When unstrained NbB2 (P6/mmm) is measured, the resistivity is 12 μΩ cm (295 K, handbook value) and the electron–phonon coupling constant is 0.36 (polycrystal, by McMillan's formula, McMillan formula from calorimetric Tc and Debye temperature). With DFT-r2SCAN, we obtain for AlB2-type NbB$_{2}$ [P6/mmm, hexagonal] (+1% strain along [0001], no Poisson relaxation) a lowest optical phonon at the zone centre (negative if imaginary) of 415.6 cm⁻¹, a resistivity from phonons at 300 K (in the basal plane) of 10.46 μΩ cm, a resistivity from phonons at 300 K (along c) of 10.71 μΩ cm, an electron-phonon coupling constant λ of 0.839 and an electrons' mean free path at 300 K of 6.177 nm.